Within r²SCAN, a neutral Ru vacancy (V_Ru) in Zr₂RuPd (P4/mmm, No. 123) (32-atom cell) is found to have a mean outward relaxation of the nearest neighbours around the defect of -0.043 Å and a max. displacement of host atoms of 0.048 Å.
Within HSE06, Pb5ZrTi4O15 (Cmm2) is found to have an optical dielectric constant of 5.51, an optical refractive index of 2.35, a birefringence of 0.044, a reflectivity below the band gap of 0.162 and an electronic polarizability αe of 48.0 Å³ per formula unit. Measurements on PbZr0.2Ti0.8O3 (alloy, P4mm) find a refractive index of 2.607 (film, at 633 nm, prism coupling).
Within r²SCAN, NZP-type RbHf₂(PO₄)₃ (at 300 K) is found to have a frequency below which phonons contribute 50% of κL of 62 1/cm and a frequency below which phonons contribute 90% of κL of 194 1/cm.
the (001) wittichenite BiCu₃S₃ surface (outermost layer Cu, subsurface S, from the bulk band edges) was studied in r²SCAN, where its surface ionization potential equals 5.21 eV. As measured, BiCu3S3 (P212121) has a surface ionisation energy of 5.18 eV (cleaned surface, slight bismuth oxide remnant, XPS).
the (100) ordered Rb₀.₅Li₀.₅Cl surface (Cmcm, No. 63) (6.1 Å film) was studied in r²SCAN+D4+SOC (remark: doubtful: it includes the strain energy of another functional's geometry), where its E_surf equals 0.32 J m⁻².
TbY₄N₅ (I4/mmm, No. 139) was studied in r²SCAN (remark: 4f levels left out), where its ΔE_hull equals 0.0 meV per atom and its volumetric mass density equals 6.59 g/cm^3.
Within r²SCAN, Sc2IO6 (P42/mnm) is found to have an absolute value of eQV_zz/h at the iodine nucleus of 63.1 MHz and a position of the highest-frequency peak in the iodine NQR spectrum of 18.8 MHz.
Within r²SCAN+rVV10, NdFeTe3 (P4/nmm) (remark: 4f moments left out) is found to have a total magnetic moment per atom of 0.00 μB per atom.
Within r²SCAN, CaIr2Al9 (I41/amd) is found to have an elastic stiffness C11 of 207 GPa, an elastic stiffness C12 of 74.4 GPa, an elastic stiffness C13 of 72.8 GPa, an elastic stiffness C33 of 211 GPa, an elastic stiffness C44 of 44.6 GPa and an elastic stiffness C66 of 49.2 GPa.
La₆CoIrAu₂ (P2₁/c, No. 14) was studied in r²SCAN, where its average Bader charge of La equals 1.20 e, its average Bader charge of Co equals -1.59 e, its average Bader charge of Ir equals -1.98 e and its average Bader charge of Au equals -1.82 e.
Within HSE06 + spin-orbit coupling, titanium disulfide (TiS₂) (P6₃mc, No. 186) is found to have an undoped thermopower at 600 K with ∇T along a of 199 uV/K, an undoped thermopower at 900 K with ∇T along a of 117 uV/K and an intrinsic Seebeck coefficient along the c axis at 600 K of 518 uV/K.
Within r²SCAN+rVV10, C₇NClF₄ (Pca2₁, No. 29) is found to have an electron effective mass for density of states calculations of 3.3 m_e, a Nc at room temperature of 1.5e+20 per cm³, an energy separation to the next conduction band of 0.00 eV, a hole effective mass of 15 m_e, a valence-band density-of-states effective mass of 14 m_e and a valence band effective density of states Nv at room temperature of 1.4e+21 per cm³.
Within r²SCAN, edenharterite TlPbAs₃S₆ is found to have an elastic stiffness C44 of 7.1 GPa, an elastic stiffness C55 of 8.8 GPa and an elastic stiffness C66 of 14.8 GPa.
Y3GaN (Pm-3m) was studied in PBEsol, where its mean density of states in a window of roughly ±0.4 eV centred on EF equals 0.358 states/eV per atom.
Interstitial Ga in Ga7AlAs8 (F-43m) was studied in r²SCAN with HSE06 band edges, where its (1+/0) CTL above the VBM equals 1.46 eV and its (1+/0) CTL below the CBM equals 0.01 eV.
A Sm-on-Ca substitution (Sm_Ca) in Ca₂BiO₂(AsO₄) (Cmc2₁, No. 36) (in the growth that favours it most) was studied in r²SCAN with HSE06 band edges, where its formation energy E_f of the defect with charge +1 for a Fermi level at the top of the valence band equals -2.03 eV and its formation energy E_f of the defect with charge -1 for a Fermi level at the top of the valence band equals 4.62 eV.